Q: What does r²SCAN+rVV10 give for zirconium tritelluride in P2₁/m?
A: The signed spin polarisation of the current (majority +, minority −) is 0.0 %, the v_F (rms) is 6.33 10⁵ m/s, the minimum plasma energy ħω_p over all directions is 0.73 eV, the ρλ is 32.8 10⁻¹⁶ Ω m², the best-axis ρλ product is 15.2 10⁻¹⁶ Ω m² and the resistivity–mean free path product along the least favorable axis is 338.9 10⁻¹⁶ Ω m².

Task: estimate the SevenNet-l3i5+D3(BJ) (machine-learned potential) result for a two-dimensional structure of ordered In₀.₅Ga₀.₅Te (bilayer, 180° twist, Te on top of Te).
Answer: bilayer binding energy 0.175 J m⁻²

Q: What does r²SCAN+rVV10 give for TiLaSbO in P4/nmm (spin polarization neglected)?
A: The calculated electronic band gap is 0.00 eV.

Q: What does HSE06+D3(BJ) give for Na₇AgO₄ in R-3m?
A: The calculated electronic band gap is 2.07 eV.

Q: What does r²SCAN give for HgBaO₂ in R-3m?
A: The mean refractive index change per unit pressure is 12.56 10⁻³ per GPa, the maximum M_2 (longitudinal acoustic mode) is 7.98 10⁻¹⁵ s³/kg and the maximum n⁷p²/(ρv) for Brillouin scattering is 224.3 10⁻⁹ m² s/kg.

Task: estimate the r²SCAN result for Na2InSb in Fm-3m.
Answer: E_f -0.35 eV atom⁻¹

Task: estimate the r²SCAN+rVV10 result for AuTl₃TeO₅ in P-1.
Answer: E_f -0.86 eV atom⁻¹

Task: estimate the GGA-PBEsol result for cubic barium chloride (2 GPa).
Answer: volume 30.1 Å3/atom
In the lab, BaCl2 (Fm-3m) at ambient pressure shows a volume of 32.95 Å³/atom (diffraction).

Q: What does r²SCAN+rVV10, from the Fermi surface give for PtNdAsO in P4/nmm?
A: The direction-averaged plasma frequency is 4.31 eV.

Q: What does r²SCAN give for HfPtSi in Pnma?
A: The LSPR quality factor −ε′/ε″ (λ = 633 nm) is 0.00, the reflectivity at 633 nm is 53 % and the light transmittance τ_v of a layer of thickness 10 nm under daylight illumination is 21 %.

Q: What does HSE give for Li14Cd4O9 in C2/m?
A: The E_f is -1.58 eV atom⁻¹.

Q: What does GGA-PBE give for AgMg (B₂) with the Mg-richness parameter set to 0.5?
A: The ⟨γ⟩ is 0.845 J m⁻².

Task: estimate the GGA-PBEsol result for VHfP in I4/mmm (wavelength: 450, thickness: 10).
Answer: CIELAB chroma 1, solar absorptivity of a planar surface 41 %, light transmittance τ_v of a layer of thickness 10 nm under daylight illumination 18 %, bandwidth of hyperbolic dispersion 0.00 eV and variation of reflectance R with polarisation at 450 nm 4 points

Task: estimate the r²SCAN result for MoS₂ incorporating 25% WS₂ and 10^20.6 tantalum atoms per cm³, grown at 1100 °C with anion share 0.6 under a hydrogen pressure of 10^−4 bar and subsequently heat-treated at 675 °C (remark: hydrogen from H2 or its compound with the anion, whichever gives it the lower chemical potential).
Answer: common logarithm of the number of holes per cubic centimeter 20.60, solid solubility as log10(atoms/cm³) 20.86 and dopant supersaturation -0.196 eV

Q: What does vdW-DF give for zinc-blende cadmium oxide (remark: doubtful)?
A: The G_H is 17.12 GPa, the E_VRH is 48.18 GPa, the elastic constant C11 is 96.75 GPa, the elastic constant C12 is 81.56 GPa, the elastic constant C44 is 29.22 GPa and the polycrystalline Poisson's ratio ν (Hill average) is 0.407.

Q: What does GGA-PBEsol give for delafossite CuLaO₂?
A: The electron effective mass m* is 0.74 m_e.